Computed values

- CsRbTe5 in Cm, No. 8: r²SCAN+rVV10 electron effective mass for density of states calculations 1.4 mₑ, effective conduction band density of states (300 K) 4.1e+19 cm^-3, ΔE to next CB 0.53 eV, m_h* 0.39 mₑ, density of states effective mass of holes 0.44 mₑ, N_V (300 K) 7.3e+18 cm^-3
- Rb2NbVS4 in P-6m2, No. 187: LDA (VWN) (remark: doubtful: the gap is so narrow that the bands may be crossed or inverted) calculated E_gap 0.14 eV
- wolframite-type NiMoO4 in P2/c: r2SCAN (remark: not the ground state) largest local spin magnetic moment μ_spin 1.649 μ_B; vs experiment: NiMoO4 (C2/m): ordered moment 1.45 μB (for Ni, 1.5 K, neutron powder diffraction)
- CaLa2RuC4 in C2/m, No. 12: r2SCAN second-order elastic constant C11 252 GPa, second-order elastic constant C12 23.7 GPa, second-order elastic constant C13 61.7 GPa, second-order elastic constant C22 129 GPa, second-order elastic constant C23 73.6 GPa, second-order elastic constant C33 126 GPa
- Al_Si at the C49-TiSi2(021)/Si(110) interface, sheet concentration of 0.6×10¹⁴ atoms/cm²: r2SCAN (remark: the contact is strongly strained; the reference site may not be converged; an idealized interface; this method failed its lab check) impurity energy at the interface relative to the Si interior -1.16 eV, interface segregation energy relative to bulk C49-TiSi2 -0.05 eV
- Sb3AsS6 in Pmc2_1, No. 26: an independent-particle absorption spectrum (r²SCAN+rVV10, shifted to HSE06's gap) photovoltaic efficiency limit for an absorber thickness of 30 nm 11.7 %, calculated blueshift of the optical absorption onset from the electronic band gap 0.19 eV, birefringence at 589 nm 1.234, refractive index at a wavelength of 589 nm 3.99
- Mn3Co4Si in I4/mmm, No. 139, (101) surface plane, outermost layer Co, subsurface Si and, on the other side, outermost layer Mn, subsurface Co, Mn, Co and Mn: r2SCAN mean specific surface energy 2.68 J m-2, mean tensile surface stress averaged over in-plane directions 0.1 N/m
- Sr2NiPt3Sb4 in P-4m2: r2SCAN volume-normalized absorption cross section of a small nanosphere in water (400–700 nm) 24 μm²/μm³, volume-normalized absorption cross section of a small nanosphere in water (700–1350 nm) 7.7 μm²/μm³
- SrMgO4 in C2, No. 5: r2SCAN min. optical phonon freq. at Γ (imag. as negative) 150.1 cm^-1, lattice thermal conductivity at 300 K, averaged over x, y and z 3.991 W/mK, average lattice thermal conductivity of the isotopically pure crystal at 300 K 4.000 W/mK
- HgZn2In4Se9 in C2, light: sun, lifetime: 1, gap: G0W0, bands: semilocal: a photovoltaic cell's simulation (drift-diffusion, with G0W0's gap and AMSET on r²SCAN's bands) solar cell efficiency 17.5 %, open-circuit voltage (V_OC) in sunlight 1.14 V, short-circuit current density J_sc normalized to solar irradiance 188 mA/W, fill factor under solar illumination 82 %
- C16H16N2O in P-1, No. 2: r²SCAN+rVV10 electron effective mass for density of states calculations 8.7 mₑ, effective conduction band density of states (300 K) 6.4e+20 cm^-3, ΔE to next CB 0.16 eV, m_h* 8.6 mₑ, density of states effective mass of holes 5.9 mₑ, N_V (300 K) 3.6e+20 cm^-3
- Mg2Rh3Ge in Cmmm: r2SCAN E_f -0.65 eV atom⁻¹
- Y3Ru2Ni in P4/mmm, No. 123, (110) in-plane biaxial strain of +2%: r2SCAN average volume per atom 19.8 Å³ per atom
- PtSe4 in P2_1/c, No. 14: r²SCAN+rVV10 plasma energy along the a direction 1.47 eV, Drude plasma frequency for E ∥ b 1.69 eV, ω_p,c 1.65 eV, highest Drude plasma frequency along any direction 1.71 eV
- Sc5Pt6Al in Immm, No. 71: r2SCAN scandium 3d density of states at the Fermi energy per eV per scandium atom 0.47, platinum 5d density of states at the Fermi energy per eV per platinum atom 0.25, aluminum 3p density of states at the Fermi energy per eV per aluminum atom 0.38
- CuInS2 in R3m, No. 160: r2SCAN shear modulus 22.9 GPa, Young's modulus 61.6 GPa, negative ratio of transverse to axial strain 0.35, ρ_calc 4.74 g/cc, bulk modulus under hydrostatic loading 67.5 GPa, universal anisotropy index (5G_V/G_R + K_V/K_R − 6) 1.5; vs experiment: CuInS2 (I-42d): bulk modulus 75 GPa; CuInS2 (chalcopyrite, I-42d): density 4.71 g/cm³
- Ba2PH in P2_1/c, No. 14: r²SCAN+rVV10 electron mass 12° off the a-axis 0.47 mₑ, m_e* along b 0.89 mₑ, m_e* at 12° from the ab-plane normal 1.5 mₑ
- InGa2MoO6 in C2/c, No. 15: r²SCAN+U m_e* along b 0.32 mₑ, electron effective mass m_e* at 25° to [101] 0.34 mₑ, electron effective mass m_e* at 6° to [10−1] 0.35 mₑ
- C7H12AgBrN2O7S in P-1, No. 2: r²SCAN+rVV10 m_h at 11° to the (100) plane normal 11 mₑ, effective mass of holes in the [01−1] direction 21 mₑ, hole effective mass along a direction 11° from [011] 48 mₑ
- Sr2Co2O5 in P4/mmm, No. 123: r²SCAN+U separation of the two highest valence bands in the VBM spin channel 0.34 eV
- Ni5RuPt4 in P4/mmm, No. 123: r2SCAN d_NN(Ni–Ru) 2.54 Å, d_NN(Ni–Pt) 2.62 Å
- Ge3Si5 in R3m, No. 160, uniaxially strained by +0.8% along [0001]: HSE12s calculated E_g (direct) 1.556 eV, E_strained − E_unstrained 0.771 meV per atom, uniaxial stress (+ tensile, − compressive) 1.469 GPa
- Cd2SnS2Te in I4/mmm, No. 139, constrained to the Pb2SnS2Te lattice: rMS-RPBEl calculated E_gap 0.00 eV
- BaSr3Au3 in Cmcm, No. 63: r2SCAN Im ε_inter at ħω = 3 eV 1.5, Im ε_inter at ħω = 5 eV 4.3
- Sr2Ag6Ga3 in R-3c, No. 167: r2SCAN ρλ figure of merit along the worst transport axis 35.0 ×10⁻¹⁶ Ω m²
- NaMnGeF5 in C2/c, No. 15: r²SCAN+U V_zz at the Na nucleus 1.84 ×10²¹ V/m², η_Q(Na) 0.35, magnitude of C_Q(Na) 4.63 MHz, highest pure quadrupole resonance frequency of sodium 2.36 MHz, V_zz at the Mn nucleus -2.79 ×10²¹ V/m², η_Q(Mn) 0.35
- Sc2Pd9Zn in P4/mmm: r2SCAN unscreened free-electron (Drude) plasma energy 4.06 eV, lowest bare plasma energy over all polarisations 2.96 eV, first (lowest) plasmon energy 9.09 eV, total solar absorptance of an opaque surface 42 %, visible transmittance T_vis at a film thickness of 10 nm 13 %, width of the hyperbolic frequency range 0.00 eV
- wurtzite-derived MgGeN2, oxygen incorporated on the nitrogen sublattice, at (0.06, 0.61, 0.37) on Wyckoff site 4a, growth optimized to form this defect: r²SCAN with HSE06 band edges defect formation energy E^f for a mid-gap Fermi level 1.37 eV
- RuAl14 in P4_2/mnm, No. 136: r2SCAN ⟨V_Bader⟩(Ru) 31.2 Å³, ⟨V_Bader⟩(Al) 14.6 Å³
- K2EuGeSe5 in P21/c: r²SCAN+D4 unit-cell edge length a 11.781 Å, unit cell dimension b 9.935 Å, length of lattice vector c 8.829 Å, lattice parameter β 90.45 degrees
- Sc2InN3 in P-3m1, No. 164, uniaxially strained by -0.5% along [0001]: HSE06 calculated E_g (direct) 3.357 eV
- PdTcI6 in C2/m, No. 12: r²SCAN+rVV10 energy above the hull (EAH) 37 meV per atom, cohesive energy of the solid 2.68 eV atom⁻¹, ρ_calc 5.87 g/cc, DFT+SOC formation energy -0.190 eV atom⁻¹